Computed values

Experiment gives Be2PN3 (Cmc21) a linear thermal expansion coefficient of 6.57 10⁻⁶/K (323 to 1173 K, high-temperature powder X-ray diffraction). At the PET-OMAD-S (machine-learned potential) level, Be2PN3 [Cmc21, orthorhombic] shows an α_V/3 (300 K) of 3.833 ppm/K, a heat-capacity-weighted average of the mode Grüneisen parameters at room temperature of 0.953, a C_p at room temperature of 75.24 J/(mol K) and a S_298.15 of 40.866 J/(mol K). According to r²SCAN, Zr2RuPtBi2 [I-42d, tetragonal] has a vibrational entropy S_vib at T = 50 K of 25.2 J/(mol K), a vibrational entropy S_vib at T = 100 K of 81.0 J/(mol K), a vibrational entropy S_vib at T = 200 K of 166.2 J/(mol K), a vibrational entropy S_vib at T = 298 K of 222.6 J/(mol K), a vibrational entropy S_vib at T = 600 K of 324.6 J/(mol K) and a vibrational entropy S_vib at T = 1000 K of 400.8 J/(mol K). At the r2SCAN+rVV10 level, Zn2Sn2Sb3As [C2, monoclinic] shows a vibrational entropy S_vib at T = 50 K of 52.8 J/(mol K), a vibrational entropy S_vib at T = 100 K of 130.4 J/(mol K), a vibrational entropy S_vib at T = 200 K of 245.6 J/(mol K), a vibrational entropy S_vib at T = 298 K of 320.0 J/(mol K), a vibrational entropy S_vib at T = 600 K of 456.0 J/(mol K) and a vibrational entropy S_vib at T = 1000 K of 557.6 J/(mol K). At the PBEsol+DMFT level, a 2D slab of Ni2SnTe2 (two layers, turned 180°, Te over Te) shows a Sommerfeld coefficient γ of 8.460 mJ/(mol K²). At the r2SCAN+U level, CrSO4·3H2O [Cc] shows a vibrational entropy S_vib at T = 50 K of 20 J/(mol K), a vibrational entropy S_vib at T = 100 K of 61 J/(mol K), a vibrational entropy S_vib at T = 200 K of 141 J/(mol K), a vibrational entropy S_vib at T = 298 K of 208 J/(mol K), a vibrational entropy S_vib at T = 600 K of 370 J/(mol K) and a vibrational entropy S_vib at T = 1000 K of 518 J/(mol K). At the r²SCAN level, La4Pd12Sn [Im-3m, cubic] shows an energy above the ground-state hull of 0.0 meV/atom, a cohesive energy per atom of 4.86 eV atom⁻¹, a total DOS at the Fermi energy of 0.30 per eV per atom, an unenhanced Sommerfeld coefficient γ of 11.9 mJ/(mol K²), a crystal density of 9.85 g/cm^3 and a formation energy per atom including spin-orbit coupling of -0.847 eV atom⁻¹. According to harmonic phonons (r2SCAN, with PBEsol+U's Born charges), Y16PdAl15O48 [P-1, triclinic] has an upper edge divided by lower edge of the lowest-frequency gap in the r2SCAN phonon spectrum (set to 1 without a gap) of 1, a ZPVE (r²SCAN) of 74.0 meV/atom, a S_vib(298 K, r2SCAN) of 1256 J/(mol K) and an isochoric heat capacity at 298 K from r2SCAN harmonic lattice dynamics of 1456 J/(mol K). At the r²SCAN level, Sc6Mg5Al [Cmmm, orthorhombic] shows an energy above the ground-state hull of 1 meV/atom, a cohesive energy per atom of 3.15 eV atom⁻¹, a total DOS at the Fermi energy of 1.00 per eV per atom, an unenhanced Sommerfeld coefficient γ of 28.2 mJ/(mol K²) and a crystal density of 2.58 g/cm^3. According to PBEsol+DMFT, a (110)-oriented film of Co4Ni (about 8 Å thick ({210} on the underlying cubic axes), with Cu for the outermost Co) has a Sommerfeld coefficient γ of 89.55 mJ/(mol K²). At the r2SCAN+rVV10, harmonic level, Ba2HfTiO6 [Fm-3m, cubic] shows an upper edge divided by lower edge of the lowest-frequency gap in the r2SCAN phonon spectrum (set to 1 without a gap) of 1.34, a ZPVE (r²SCAN) of 56.0 meV/atom and a S_vib(298 K, r2SCAN) of 229 J/(mol K). According to r²SCAN, Zr3PdN [Cmcm, orthorhombic] has an energy above the ground-state hull of 0.0 meV/atom, a cohesive energy per atom of 6.34 eV atom⁻¹, a total DOS at the Fermi energy of 0.51 per eV per atom, an unenhanced Sommerfeld coefficient γ of 6.00 mJ/(mol K²) and a crystal density of 7.64 g/cm^3. At the r²SCAN level, BaCa3Pd [Cm, monoclinic] shows an energy above the ground-state hull of 37 meV/atom, a cohesive energy per atom of 2.78 eV atom⁻¹, a total DOS at the Fermi energy of 0.69 per eV per atom, an unenhanced Sommerfeld coefficient γ of 8.10 mJ/(mol K²) and a crystal density of 3.02 g/cm^3. According to r²SCAN, Mo2Ni6Ir [Fmmm] has an energy above the ground-state hull of 109 meV/atom, a cohesive energy per atom of 5.14 eV atom⁻¹, a total DOS at the Fermi energy of 0.96 per eV per atom, an unenhanced Sommerfeld coefficient γ of 20.34 mJ/(mol K²), a crystal density of 11.32 g/cm^3 and a formation energy per atom including spin-orbit coupling of 0.005 eV atom⁻¹. At the r2SCAN+rVV10 level, CsCeSeF2 [Cmcm, orthorhombic] shows an energy above the ground-state hull of 68 meV/atom, a cohesive energy per atom of 5.04 eV atom⁻¹, a total DOS at the Fermi energy of 0.19 per eV per atom, an unenhanced Sommerfeld coefficient γ of 2.25 mJ/(mol K²) and a crystal density of 4.92 g/cm^3. According to r²SCAN, TaTc [Pm-3m, cubic] has an energy above the ground-state hull of 0.0 meV/atom, a cohesive energy per atom of 7.69 eV atom⁻¹, a total DOS at the Fermi energy of 0.21 per eV per atom, an unenhanced Sommerfeld coefficient γ of 1.00 mJ/(mol K²), a crystal density of 14.52 g/cm^3 and a formation energy per atom including spin-orbit coupling of -0.590 eV atom⁻¹. According to r²SCAN, Cu6Au2Ge [P2/m] has an energy above the ground-state hull of 92 meV/atom, a cohesive energy per atom of 3.73 eV atom⁻¹, a total DOS at the Fermi energy of 0.29 per eV per atom, an unenhanced Sommerfeld coefficient γ of 6.21 mJ/(mol K²), a crystal density of 11.45 g/cm^3 and a formation energy per atom including spin-orbit coupling of 0.046 eV atom⁻¹. At the PBEsol+DMFT level, Ti2AuAg3 [P4mm, tetragonal] shows a Sommerfeld coefficient γ of 20.778 mJ/(mol K²). At the PET-OMAD-S (machine-learned potential) level, ordered Sc0.5Al0.5N [C2/m, monoclinic] shows a lowest zone-center optical phonon frequency (negative if imaginary) of 212.3 cm^-1, an α_V/3 (300 K) of 6.341 ppm/K, a heat-capacity-weighted average of the mode Grüneisen parameters at room temperature of 1.349, a C_p at room temperature of 35.22 J/(mol K) and a S_298.15 of 26.98 J/(mol K). According to PBEsol+DMFT, NbGa [Cmmm, orthorhombic] has a Sommerfeld coefficient γ of 2.610 mJ/(mol K²). According to r²SCAN, Y2Rh2Si [C2/c, monoclinic] has an energy above the ground-state hull of 45 meV/atom, a cohesive energy per atom of 5.75 eV atom⁻¹, a total DOS at the Fermi energy of 0.65 per eV per atom, an unenhanced Sommerfeld coefficient γ of 7.70 mJ/(mol K²) and a crystal density of 7.03 g/cm^3. According to r2SCAN+U, CoGaRhO4 [P4122, tetragonal] has a heat capacity C_v at 50 K of 12.6 J/(mol K), a heat capacity C_v at 100 K of 44.1 J/(mol K), a heat capacity C_v at 200 K of 98.7 J/(mol K), a heat capacity C_v at 298 K of 129.5 J/(mol K), a heat capacity C_v at 600 K of 161.0 J/(mol K) and a heat capacity C_v at 1000 K of 169.4 J/(mol K). According to PBEsol+DMFT, Mn2Ni3 [R-3m, rhombohedral] (-1.2% biaxial strain in the (10-10) plane) has a Sommerfeld coefficient γ of 38.730 mJ/(mol K²). At the r²SCAN level, Hf3TaFe8 [R3m, rhombohedral] shows an energy above the ground-state hull of 5 meV/atom, a cohesive energy per atom of 5.57 eV atom⁻¹, a total DOS at the Fermi energy of 0.50 per eV per atom, an unenhanced Sommerfeld coefficient γ of 14.2 mJ/(mol K²), a crystal density of 11.33 g/cm^3 and a formation energy per atom including spin-orbit coupling of -0.211 eV atom⁻¹. At the PBEsol+DMFT level, Y4CoCuS2 [Amm2, orthorhombic] (+1.5% biaxial strain in the (001) plane) shows a Sommerfeld coefficient γ of 13.888 mJ/(mol K²). According to PBEsol+DMFT, TaTiCo6 [Cmmm] has a Sommerfeld coefficient γ of 53.080 mJ/(mol K²). According to a learned potential, harmonic, at constant volume, without any electrons' part, on a structure that the potential relaxed and DFT didn't, Ta3W2B12 [R-3m, rhombohedral] has a lattice specific heat C_v at 298 K (harmonic phonons, ML potential) of 264 J/(mol K). According to a learned potential, harmonic, on a structure that the potential relaxed and DFT didn't, Ba5SbI4 [I4/m, tetragonal] has an upper-to-lower edge frequency ratio of the lowest phonon band gap (machine-learning potential, 1 if no gap) of 1, an E_ZP (ML potential) of 14.6 meV/atom and a vibrational entropy at 298 K by a learned potential of 519 J/(mol K). At the r²SCAN level, Ti2Nb2C3 [C2/m, monoclinic] shows an energy above the ground-state hull of 11 meV/atom, a cohesive energy per atom of 7.25 eV atom⁻¹, a total DOS at the Fermi energy of 0.32 per eV per atom, an unenhanced Sommerfeld coefficient γ of 5.25 mJ/(mol K²) and a crystal density of 6.25 g/cm^3. When VC (Fm-3m) is measured, the Sommerfeld coefficient is 3.14 mJ/(mol K²) (nearly stoichiometric composition). According to PBEsol+DMFT, rock-salt VC [Fm-3m] has a Sommerfeld coefficient γ of 3.006 mJ/(mol K²). At the r²SCAN level, BaAg2VSeS3 [P1, triclinic] shows an energy above the ground-state hull of 60 meV/atom, a cohesive energy per atom of 4.02 eV atom⁻¹, a total DOS at the Fermi energy of 0.10 per eV per atom, an unenhanced Sommerfeld coefficient γ of 1.84 mJ/(mol K²) and a crystal density of 4.93 g/cm^3. At the PBEsol+DMFT level, Cu3Au-type VIr3 shows a Sommerfeld coefficient γ of 5.328 mJ/(mol K²). At the PBEsol+DMFT level, Ti2FeCoSb2 [I-42d, tetragonal] shows a Sommerfeld coefficient γ of 30.972 mJ/(mol K²).